When Ni$_2$Si (dinickel silicide) [Fm$\bar{3}$m, No. 225] is calculated with LAK, the enthalpy of formation is -0.3 eV per atom. When Ni2Si (Pnma) is measured, the formation enthalpy is -141 kJ/mol (thermochemical value of Oelsen and Samson-Himmelstjerna).
When the strontium copper sulfide SrCuS$_2$ [Cmcm, No. 63] is calculated with r2SCAN, the density of electronic states g(E) within roughly 0.2 eV on either side of the Fermi level is 0.143 states/eV per atom.
We ran HSE06+SOC on conduction-band electrons in strontium niobium nitride Sr$_2$NbN$_3$ [C2/c, No. 15] and found that its thermopower S with 1e+18 carriers/cm³ at 300 K is -702 μV/K, its thermopower S with 1e+19 carriers/cm³ at 300 K is -504 μV/K, its thermopower S with 1e+20 carriers/cm³ at 300 K is -307 μV/K and its thermopower S with 1e+21 carriers/cm³ at 300 K is -114 μV/K.
We ran r2SCAN with HSE06 band edges on the H interstitial in As2 Ba1 O8 Zn2 [P2$_1$/c, No. 14] and found that its ε(-/+) − E$_v$ is 3.73 eV and its E$_c$ − ε(-/+) is 1.47 eV.
We ran r2SCAN on Ba1 Bi1 Cl1 O2 [Cmcm, No. 63] (T/K = 600) and found that its force from third-order IFCs as % of that from second-order IFCs at classical thermal displacements is 24, its four-phonon share of heat-carrying phonon scattering in per cent is 15 and its off-diagonal contribution to lattice thermal conductivity in percent is 10.
We ran vdW-DF-C09 on CsKPdC2 [P3m1] and found that its mean atomic volume is 26 Å3/atom.
When the strontium palladium platinum germanide SrPdPtGe$_2$ [I$\bar{4}$m2, No. 119] is calculated with r2SCAN, the reflectivity at 450 nm is 35 %, the reflectivity at 550 nm is 47 %, the reflectivity at 633 nm is 48 % and the reflectivity at 650 nm is 48 %.
We ran r2SCAN on the Sr-Cu-Ga compound SrCu$_3$Ga$_2$ [P6/mmm, No. 191] and found that its bandwidth of hyperbolic dispersion is 0.00 eV and its ⟨ε$_2$^inter⟩ (800–2500 nm) is 32.
We ran r2SCAN+rVV10 on the lanthanum gold telluride LaAuTe [P4/nmm, No. 129] and found that its resistivity–mean free path product along the worst axis is 967 ×10⁻¹⁶ Ω m².
We ran r2SCAN on the cesium palladium fluoride Cs$_2$PdF$_6$ [Fm$\bar{3}$m, No. 225] and found that its E$_{hull}$ is 0.0 meV atom⁻¹, its cohesive energy per atom is 3.55 eV per atom and its crystal density is 4.41 g/cm3.
When h-BN [P63/mmc] is calculated with r2SCAN+rVV10 (remark: without LO-TO splitting), the top zone-centre optical mode is 1371 cm^-1. In experiments on BN (P63/mmc), the highest zone-centre phonon is 1367 cm⁻¹ (hexagonal, AA' stacking, infrared spectroscopy).
When Cr7Si [Pm-3] is calculated with LDA, the enthalpy of formation is -0.1 eV per atom.
When the Ag5 F2 S4 V1 (010) surface [Amm2, No. 38] (Ag$_2$F termination above S) is calculated with r2SCAN, the energy of occupied surface states above the valence band maximum is 0.20 eV and the half the trace of the surface stress tensor (tensile positive) is -0.7 N/m.
When YPd4In6 [I-42m] is calculated with r2SCAN, the V$_{zz}$(Y) is 6.61 ×10²¹ V/m², the electric field gradient asymmetry η at the yttrium nucleus is 0.00, the V$_{zz}$(Pd) is -4.14 ×10²¹ V/m², the electric field gradient asymmetry η at the palladium nucleus is 0.97, the Pd quadrupolar coupling constant C$_Q$ (absolute value) is 66.1 MHz and the highest zero-field quadrupole resonance frequency of the Pd nuclei is 17.6 MHz.
When ordered TiIn$_{0.75}$Ga$_{0.25}$ [P4/mmm, No. 123] is calculated with r2SCAN, the plasma frequency ω$_p$ is 2.96 eV, the RMS Fermi velocity is 3.39 ×10⁵ m/s, the ρλ is 20.9 ×10⁻¹⁶ Ω m², the lowest plasma frequency ω$_p$ is 1.62 eV, the largest intraband plasma frequency is 3.44 eV and the ρ × λ (best axis) is 15.2 ×10⁻¹⁶ Ω m².
We ran PBEsol+SOC on L10 PtZn and found that its maximum phonon energy is 28 meV.